* Pb₃Ta₄O₁₃ (R3m): HSE06, of the electrons alone, at long wavelengths linear birefringence 0.087, refractive index n 2.202
* α-titanium (P6₃/mmc): DFT-PBEsol cell volume per atom 16.7 Å³ per atom; vs experiment: volume 17.66 Å³/atom (diffraction)
* NaMgAs (P4/nmm), biaxial ε∥ = +1%, (001) plane: DFT-PBEsol (remark: doubtful) orientationally averaged effective hole mass (harmonic average) 0.251 m0
* TaWMoN₃ (P3m1): DFT-PBEsol (remark: without LO-TO splitting) top zone-centre optical mode 533 cm^-1
* magnetoplumbite-type SrM: r2SCAN+U ρ 5.07 g/cc, ΔE vs. competing phases 1 meV/atom; vs experiment: density 5140 kg/m³ (magnetoplumbite, 298 K, theoretical density from X-ray cell)
* AgMgVO4 (R-3): DFT (r2SCAN) ρ 4.26 g/cc, cohesive energy Ec 5.15 eV atom⁻¹
* Cd₂ZnS₂Se (P3m1): PBE0 calculated max. energy gap near EF 2.758 eV, calculated HOMO-LUMO gap 2.758 eV
* SrAu₃Hg₂ (P6/mmm): DFT (r2SCAN) calculated band gap 0.00 eV
* lead(IV) fluoride (PbF₄) (P4/mbm), NM calculation: DFT (r2SCAN) formation energy -1.99 eV atom⁻¹; vs experiment: PbF4 (I4/mmm): formation enthalpy -1.952 eV/atom (single crystal, 298 K)
* rock-salt TiN (Fm-3m): DFT-PBE density of states N(E) averaged over approximately EF ± 0.2 eV 0.426 states/eV per atom, mean Fermi velocity ⟨vF⟩ 6.998 10⁵ m/s, direction-averaged ωp 7.641 eV, direction-averaged ρλ 6.085 10⁻¹⁶ Ω m²; vs experiment: plasma energy 7 eV
* Sr(N₃)Cl (P2₁/m), gap: HSE06, wavelength: 589, thickness: 500: r2SCAN+rVV10 calculated Kane energy EP of the lowest direct interband transition 1.68 eV
* Li2ZnSe2 (P2/m): DFT (r2SCAN) ρ 4.12 g/cc, ΔE vs. competing phases 41 meV/atom, cohesive energy Ec 3.09 eV atom⁻¹
* LaNiSiH (P4/nmm): DFT (r2SCAN) magnetic moment 0.00 Bohr magnetons per atom
* ICl3 (P-1): rev-vdW-DF2 calculated band gap 1.42 eV
* CaCd₂P₂ (P3̄m1): DFT-PBEsol minimum optical phonon frequency ω_min at the Γ point (imaginary modes negative) 76.08 cm^-1, direction-averaged lattice contribution to the thermal conductivity at room temperature 3.545 W m-1 K-1, phonon thermal conductivity κph in the plane normal to c at room temperature 3.810 W m-1 K-1, lattice thermal conductivity in the c direction at room temperature 3.015 W m-1 K-1, average lattice thermal conductivity of the isotopically pure crystal at room temperature 3.595 W m-1 K-1
* cesium orthophosphate (Cs₃PO₄) (Cm): DFT-PBEsol calculated band gap 3.71 eV
* Ta₂MoN₃ (P6̄m2): DFT-PBEsol (remark: doubtful) basal-plane ρe-ph at room temperature 67.72 uOhm cm, phonon contribution to the c-axis resistivity at room temperature 89.90 uOhm cm, dimensionless electron–phonon coupling λel-ph 1.938, conduction-electron mean free path at room temperature 3.127 nm
* InS (R3m): HSE06@PBE calculated Eg^dir 1.332 eV; vs experiment: InS (β, orthorhombic): smallest direct gap 2.58 eV
* SrMg₂As₂ (P3̄m1): DFT (r2SCAN) ρ 3.80 g/cc, cohesive energy Ec 3.35 eV atom⁻¹
* NaCu3HfSe4 (P-43m): DFT (r2SCAN) cell volume per atom 23.5 Å³ per atom
* tondiite (Cu₃Mg(OH)₆Cl₂): r2SCAN+rVV10 ρ 3.48 g/cc, ΔE vs. competing phases -19 meV/atom, cohesive energy Ec 3.90 eV atom⁻¹
* RbNaO₂ (Pnma): DFT (r2SCAN) ρ 3.60 g/cc, cohesive energy Ec 2.99 eV atom⁻¹
* zinc-blende gallium monoarsenide: GFN1-xTB (tight binding) cell volume per atom 24.1 Å³ per atom; vs experiment: volume 22.59 Å³/atom (diffraction)
* TiCrCo₄ (F4̄3m), biaxial ε∥ = -1.5%, (001) plane: DFT-PBE magnetic moment 1.07 Bohr magnetons per atom
* sodium pyrosulphate (Na₂S₂O₇) (P1): hybrid DFT (HSE06) magnetic moment 0.00 Bohr magnetons per atom
* TaMoC₂ (P3̄m1): DFT (r2SCAN) cell volume per atom 11.1 Å³ per atom
* Ti(SCN)₂Cl₂ (P2₁/c): r2SCAN+D4 lowest optic-mode frequency ω_opt,min 38 cm^-1, top of the phonon spectrum at Γ with the LO–TO correction applied 2169 cm^-1, combined spectral width of the hyperbolic regions 295 cm^-1, wavenumber of the lowest infrared-active vibration 61 cm^-1
* RbKMn₂As₂ (P4mm): DFT (r2SCAN) highest magnetic moment on any atom 4.10 μ_B, Js 0.00 T, energy by which FM order is favored over the best competing order -353.6 meV per magnetic atom
* NiBe₂ (I4/mmm): DFT (r2SCAN) highest magnetic moment on any atom 0.36 μ_B, Js 0.16 T, absolute spin polarisation at the Fermi level 14 %, energy by which FM order is favored over the best competing order 5 meV per magnetic atom
* TaAl (Pm-3m): DFT-PBEsol cell volume per atom 16.3 Å³ per atom
* Zn₂TeSe (P4̄m2): DFT-PBEsol ρ 5.576 g/cc, mean NN distance 2.507 Å, average distance between Se and its 4 nearest neighbours 2.476 Å, average distance between Te and its 4 nearest neighbours 2.600 Å
* LiH₂PO₄·H₂O (P1): r2SCAN+D4 ρ 1.89 g/cc, ΔE vs. competing phases 43 meV/atom